trigonal ZrAl4C4 in P-3m1, no. 164; PBEsol, at 300 K with vibrations; finite-temperature volume V at 300 K (DFT-PBEsol, vibrations included): 11.85 Å³ per atom
rhombohedral Cs4KF5 in R-3m, no. 166; PBEsol, at 300 K with vibrations; finite-temperature volume V at 300 K (DFT-PBEsol, vibrations included): 25.76 Å³ per atom
cubic Ba7Sr in Im-3m, no. 229; PBEsol, at 300 K with vibrations; finite-temperature volume V at 300 K (DFT-PBEsol, vibrations included): 58.17 Å³ per atom
L21 Ru2NbAl; PBEsol, at 300 K with vibrations; finite-temperature volume V at 300 K (DFT-PBEsol, vibrations included): 14.46 Å³ per atom; vs observed: volume = 14.43 Å³/atom (diffraction)
CaCu4P2 in P42/mnm; PBEsol, at 300 K with vibrations; finite-temperature volume V at 300 K (DFT-PBEsol, vibrations included): 14.04 Å³ per atom
hexagonal Ta2NbN3 in P-62m, no. 189; PBEsol, at 300 K with vibrations; finite-temperature volume V at 300 K (DFT-PBEsol, vibrations included): 10.72 Å³ per atom
NbW3 in P4/mmm; PBEsol, at 300 K with vibrations; finite-temperature volume V at 300 K (DFT-PBEsol, vibrations included): 16.15 Å³ per atom
trigonal Hf4Zr4N in P-3m1, no. 164; PBEsol, at 300 K with vibrations; finite-temperature volume V at 300 K (DFT-PBEsol, vibrations included): 19.97 Å³ per atom
AlB2-type titanium diboride in P6/mmm, no. 191; PBEsol, at 300 K with vibrations; finite-temperature volume V at 300 K (DFT-PBEsol, vibrations included): 8.46 Å³ per atom; vs observed: volume = 8.55 Å³/atom (diffraction)
tetragonal NdGaSb2 in I-42d, no. 122; PBEsol, at 300 K with vibrations; finite-temperature volume V at 300 K (DFT-PBEsol, vibrations included): 26.11 Å³ per atom
hexagonal ScAuAl in P-62c, no. 190; PBEsol, at 300 K with vibrations; finite-temperature volume V at 300 K (DFT-PBEsol, vibrations included): 18.24 Å³ per atom
cubic MgAl3 in Pm-3m, no. 221; PBEsol, at 300 K with vibrations; finite-temperature volume V at 300 K (DFT-PBEsol, vibrations included): 17.80 Å³ per atom
Li4PdCd3 in I4/mmm; PBEsol, at 300 K with vibrations; finite-temperature volume V at 300 K (DFT-PBEsol, vibrations included): 16.44 Å³ per atom
half-Heusler NbIrSn; PBEsol, at 300 K with vibrations; finite-temperature volume V at 300 K (DFT-PBEsol, vibrations included): 19.67 Å³ per atom
cubic CaScReH6 in F-43m, no. 216; PBEsol, at 300 K with vibrations; finite-temperature volume V at 300 K (DFT-PBEsol, vibrations included): 9.45 Å³ per atom
HfGeTe in P4/nmm; PBEsol, at 300 K with vibrations; finite-temperature volume V at 300 K (DFT-PBEsol, vibrations included): 20.91 Å³ per atom; vs observed: volume = 21.22 Å³/atom (diffraction)